Q: What does r2SCAN+U give for WBiO₂ (#166)?
A: The calculated E_g (with SOC) is 0.00 eV.

Q: What does r²SCAN give for Sn₈RhCa₄ (#25)?
A: The lightness in the CIE L*a*b* color space is 83, the a* (CIELAB colour) is 0.00, the color parameter b* is 9 and the chroma in the CIE L*a*b* colour space is 9.

Q: What does HSE06+SOC give for ZnS0.1875Se0.8125/Hg0.0625Mg0.9375S on GaAs(001)?
A: The conduction-band edge of Hg₀.₀₆₂₅Mg₀.₉₃₇₅S above that of ZnS₀.₁₈₇₅Se₀.₈₁₂₅ is 0.121 eV, the valence-band edge of ZnS₀.₁₈₇₅Se₀.₈₁₂₅ above that of Hg₀.₀₆₂₅Mg₀.₉₃₇₅S is 1.289 eV, the calculated E_g(ZnS₀.₁₈₇₅Se₀.₈₁₂₅) is 2.399 eV and the calculated E_g(Hg₀.₀₆₂₅Mg₀.₉₃₇₅S) is 3.809 eV.

Q: What does r²SCAN give for Zn₂RuMn (#139)?
A: The R at λ = 450 nm is 58 %, the R at λ = 550 nm is 55 %, the R at λ = 633 nm is 50 % and the R at λ = 650 nm is 49 %.

Q: What does r2SCAN+SOC give for hole carriers in HfSc₂MgN₄ (#10) (remark: The undoped crystal's own electrons and holes change the coefficient by 10 μV/K or more up to 10¹⁸ per cm³ at 300 K, up to 10²⁰ at 600 K and up to 10²⁰ at 900 K, and the second set's often at heavier doping and lower temperature too. Those values, of which some even have their sign reversed, hang on the gap, and on giving electrons and holes the same relaxation time. r2SCAN usually makes a gap too narrow. HSE06 gives these bands a gap of 0.72 eV)?
A: The peak relaxation-time-normalized power factor at room temperature is 8.6 ×10¹⁰ W/(m K² s), the peak relaxation-time-normalized power factor at 600 K is 26 ×10¹⁰ W/(m K² s) and the peak relaxation-time-normalized power factor at 900 K is 48 ×10¹⁰ W/(m K² s).

Task: estimate the r2SCAN shifted to the HSE06 gap result for Zn₂Ca₂As₃ (#12).
Answer: n(0) 3.30, optical dielectric constant 10.9, 589 nm refractive index 3.76, static electronic birefringence 0.220, birefringence at 589 nm 0.526 and energy at which direct absorption first reaches 1 per micrometre 1.37 eV

In the lab, ZnBaOS (Cmcm) shows a volume of 19.47 Å³/atom (240 K, diffraction).
Q: What does GGA-PBEsol give for ZnBaOS (#156)?
A: The V/N is 20.8 Å3/atom.

Task: estimate the r2SCAN+U result for Cr₂ZnGeO₆ (#146).
Answer: CBM effective mass 2.00 m₀

Task: estimate the r2SCAN+rVV10 result for ZrPm₂Cs₂Se₆ (#12) (remark: 4f levels left out).
Answer: E_above_hull 12 meV per atom and crystal density 4.94 g/cm^3

Q: What does r2SCAN+SOC give for Cd₄PdSr (#187)?
A: The V/N is 23.4 Å3/atom.

Task: estimate the GGA-PBEsol result for Hg₄S₃Te (#160) (remark: without LO-TO splitting).
Answer: highest-frequency Γ mode without LO–TO splitting 274 1/cm

Task: estimate the r2SCAN+rVV10 result for body-centered cubic W(111) covered by WB₂(0001), coincidence cell 3.
Answer: work of separation per unit area 4.80 J/m2, shortest interfacial contact distance 2.50 Å and work function of WB₂ minus that of W 0.692 eV

Task: estimate the GGA-PBEsol result for BeHg3S2Te2 (R3m) (remark: without LO-TO splitting).
Answer: highest-frequency Γ mode without LO–TO splitting 577 1/cm

Task: estimate the r2SCAN+D4 result for Cs₂TeO₂F₄(010) (#12) (slab thickness = 12.5 Å).
Answer: surface electron affinity 2.38 eV

Q: What does r2SCAN+rVV10 give for C₁₀H₂₀MgO₁₂ (#2)?
A: The bulk-to-shear modulus ratio is 2.21, the P-wave velocity V_P is 4.97 km s⁻¹, the transverse wave speed c_T is 2.64 km s⁻¹, the average elastic wave velocity v_m is 2.95 km s⁻¹, the Debye characteristic temperature is 434 K and the minimum lattice thermal conductivity is 1.4 W/mK.

Q: What does MACE-MPA-0 (machine-learned potential) give for Cu₂ScCaGe₂(112̄0) (#164) (slab thickness = 6.3 Å)?
A: The E_surf is 1.13 J/m2.

Task: estimate the r²SCAN result for TlAsClF₃ (#2).
Answer: number of electrons in occupied 4p states per As atom 1.4, As 4p-band center vs. VBM (occupied states) -4.77 eV, number of electrons in occupied 3p states per Cl atom 5.5, Cl 3p-band center vs. VBM (occupied states) -1.03 eV, number of electrons in occupied 2p states per F atom 5.5 and F 2p-band center vs. VBM (occupied states) -4.50 eV

In experiments on GeO2 (P42/mnm), the bulk modulus is 257.6 GPa (rutile structure, 298 K, adiabatic).
Task: estimate the PBE+D3 result for tetragonal GeO₂.
Answer: bulk elastic modulus 217 GPa

Task: estimate the r²SCAN result for PtNb₄Ta (#11).
Answer: DOS(E_F) (with SOC) 0.79 per eV per atom and cohesive energy including spin-orbit coupling 6.59 eV/atom

Q: What does r2SCAN+rVV10 give for UCr₂Tl₃Te₆ (#12)?
A: The V/N is 30.6 Å3/atom.

Task: estimate the PET-OMat-S (machine-learned potential) result for CaNiMnGe2 (I-4m2).
Answer: lowest Γ-point phonon frequency excluding acoustic modes (imaginary reported as negative) 105.5 1/cm

Q: What does r²SCAN give for Ga₄Ti₃Zr₂ (#14)?
A: The number of electrons in occupied 4p states per Ga atom is 2.5 and the E_F-referenced center of mass of the occupied Ga 4p partial DOS is -2.21 eV.

Task: estimate the r²SCAN result for Rh6Sn5B2 (P-62m).
Answer: unscreened Drude plasma energy 3.50 eV, minimum Drude plasma frequency over polarization directions 3.34 eV, solar absorptance of an opaque sample 47 %, visible light transmittance of a 10 nm film 28 % and mean interband ε″ (800–2500 nm) 33

Q: What does r²SCAN give for Am₂Ra₃O₅Te (#47)?
A: The density-of-states mass of conduction electrons is 4.7 m₀, the effective DOS N_c (T = 300 K) is 2.5e+20 cm⁻³, the energy offset of the next same-spin conduction band is 0.08 eV, the hole effective mass is 10 m₀, the density of states effective mass of holes is 14 m₀ and the effective density of states in the valence band at room temperature is 1.4e+21 cm⁻³.